DFT results

r2SCAN gives tetragonal BaPr2CuO5 (space group P4/mbm, tetragonal) a Pugh's ductility index (B/G) of 2.08, a longitudinal wave velocity of 5.56 km s⁻¹, a shear-wave speed cs of 3.01 km s⁻¹, a mean acoustic wave velocity of 3.36 km s⁻¹, a θ_Debye of 406 K and a minimum lattice thermal conductivity of 1.1 W m⁻¹ K⁻¹.
r2SCAN gives orthorhombic Ti12MoSn3 (space group Pmmm, orthorhombic) a calculated electronic band gap of 0.00 eV.
PBEsol predicts that orthorhombic Ti6Nb2MoNi3 (space group Cmmm, orthorhombic) (remark: doubtful: it relaxed to a cell whose proportions differ from the given one's by over 8%) has a DOS within ~0.4 eV of EF of 1.059 states/eV per atom, a modulus of rigidity (Hill average) of 51.55 GPa, a polycrystalline Young's modulus (Hill) of 139.8 GPa, a frequency of the highest optical mode at Γ in the computed cell of 283.9 cm^-1, a mixing energy relative to Ti2NbNi and Ti2MoNi in the P4/mmm structure of 7.775 meV atom⁻¹ and a polycrystalline Poisson's ratio ν (Hill average) of 0.356.
r2SCAN gives tetragonal CuAlS2 (space group P-4m2, tetragonal) a volume per atom of 18.3 Å^3/atom. Experiment gives CuAlS2 (I-42d) a volume of 18.57 Å³/atom (diffraction).
r2SCAN predicts that tetragonal TiNi8 (space group I4/mmm, tetragonal) has a magnetic polarization J of 0.41 T and a spin polarization of the density of states at the Fermi level of -63 %.
r2SCAN + SOC gives electron carriers in monoclinic CdZn2S3 (space group Cc, monoclinic) an absolute Seebeck coefficient S(T = 300 K) at doping level N = 1e+18 cm⁻³ of -278 μV K⁻¹, an absolute Seebeck coefficient S(T = 300 K) at doping level N = 1e+19 cm⁻³ of -110 μV K⁻¹ and an absolute Seebeck coefficient S(T = 300 K) at doping level N = 1e+20 cm⁻³ of -29 μV K⁻¹.
r2SCAN+rVV10 gives monoclinic RbSnP2S7 (space group C2, monoclinic) a P–S nearest-neighbor distance of 2.01 Å, a Sn–S nearest-neighbor distance of 2.67 Å and a Rb–S nearest-neighbor distance of 3.46 Å.
r2SCAN+rVV10 predicts that a hexagonal SrPtSb(10-10) slab (space group P-6m2, hexagonal) (Sr-terminated, with Sb beneath) has an E_vac − EF of 2.23 eV.
r2SCAN+rVV10 predicts that monoclinic RaAgBr3 (space group C2/m, monoclinic) has a convex hull distance ΔE_hull of 61 meV atom⁻¹, an atomization energy per atom of 3.48 eV per atom, a mass density of 5.55 g/cm^3 and a heat of formation with spin-orbit effects included of -1.614 eV per atom.
r2SCAN with HSE06 band edges gives a mercury-on-sulfur antisite (HgS) in orthorhombic Mg3HgS4 (space group Pmn21, orthorhombic) (2a (0, 0.84, 0.11), allowed μi giving the lowest defect ΔHf) (remark: further charges may be stable) a defect formation energy at the valence band maximum (q = -4) of 16.36 eV.
r2SCAN predicts that orthorhombic Sr2Au2Ge3 (space group Cmcm, orthorhombic) has a (ρλ)_max (worst transport axis) of 46.3 ×10⁻¹⁶ Ω m².
r2SCAN gives orthorhombic Sc5Rh6Al (space group Immm, orthorhombic) a Sc–Rh nearest-neighbor distance of 2.67 Å and a Rh–Al nearest-neighbor distance of 2.71 Å.